Computed values

* YbCo2 (Fd-3m): r²SCAN constant-volume heat capacity at 50 K 26.7 J/(mol K), constant-volume heat capacity at 100 K 52.8 J/(mol K), constant-volume heat capacity at 200 K 68.1 J/(mol K), constant-volume heat capacity at 298 K 71.7 J/(mol K), constant-volume heat capacity at 600 K 74.1 J/(mol K), constant-volume heat capacity at 1000 K 74.4 J/(mol K)
* Pt₄Co₃Fe (Pmma): r²SCAN energy above the hull (EAH) 14 meV atom⁻¹, E_coh per atom 5.40 eV/atom, density of states at the Fermi level 0.44 per eV per atom, bare electronic specific heat coefficient γ 8.32 mJ/(mol K²), density 15.57 g/cm³, ΔHf (incl. SOC) -0.193 eV/atom
* 2H-MoTe2 (P63/mmc): r2SCAN+rVV10 constant-volume heat capacity at 50 K 23.7 J/(mol K), constant-volume heat capacity at 100 K 48.9 J/(mol K), constant-volume heat capacity at 200 K 66.3 J/(mol K), constant-volume heat capacity at 298 K 70.8 J/(mol K), constant-volume heat capacity at 600 K 73.8 J/(mol K), constant-volume heat capacity at 1000 K 74.4 J/(mol K)
* IrTe₆Br₃ (R3̄c): r2SCAN+rVV10 constant-volume heat capacity at 50 K 120 J/(mol K), constant-volume heat capacity at 100 K 198 J/(mol K), constant-volume heat capacity at 200 K 234 J/(mol K), constant-volume heat capacity at 298 K 242 J/(mol K), constant-volume heat capacity at 600 K 248 J/(mol K), constant-volume heat capacity at 1000 K 249 J/(mol K)
* Ni₄Ti₂P₃ (P6̄2m): PET-MAD, harmonic, on a structure that the potential relaxed and DFT didn't first phononic band gap edge ratio from a machine-learned interatomic potential (upper/lower, 1 when there is no gap) 1.02, zero-point energy from a machine-learned potential 44.9 meV atom⁻¹, S_vib (298 K, MLIP) 226.8 J/(mol K)
* LaAsTe (P4/nmm): r2SCAN+rVV10 energy above the hull (EAH) 89 meV atom⁻¹, E_coh per atom 4.70 eV/atom, density of states at the Fermi level 0.28 per eV per atom, bare electronic specific heat coefficient γ 1.98 mJ/(mol K²), density 6.70 g/cm³, ΔHf (incl. SOC) -1.436 eV/atom
* chalcopyrite CuGaS2 (I-42d): r²SCAN average linear CTE at 300 K 8.624 10⁻⁶/K, Grüneisen constant γ at 300 K 1.124, Cp at 300 K 90.36 J/(mol K), entropy S at T = 298.15 K 117.56 J/(mol K) [experiment: linear thermal expansion coefficient 8 10⁻⁶/K (chalcopyrite, 295 K, X-ray diffraction), heat capacity 89.2 J/(mol K) (single crystal)]
* WNb₂SeS₅ (Cm): r2SCAN+rVV10 energy above the hull (EAH) 31 meV atom⁻¹, E_coh per atom 5.51 eV/atom, density of states at the Fermi level 0.57 per eV per atom, bare electronic specific heat coefficient γ 12.06 mJ/(mol K²), density 5.77 g/cm³, ΔHf (incl. SOC) -1.057 eV/atom